Simulation summary

With revTPSS, Reuss's bound, as under hydrostatic pressure, we obtain for Be₄H₂O₉Si₂ (Cmc2₁) a bulk modulus B0 of 63 GPa. In experiments on Be4H2O9Si2 (Cmc21), the bulk modulus is 72 GPa (bertrandite, high-pressure X-ray diffraction). Calculations on La₂Ni₂Y (Cmmm) with DFT-PBEsol yield a bulk modulus B0 of 57 GPa. With DFT-r2SCAN, we obtain for Ba₂CdGe₃ (C2/m) a bulk modulus B0 of 43 GPa. With DFT-r2SCAN, we obtain for Ni₄Sr₃Zn₂ (C2/m) a bulk modulus B0 of 51 GPa.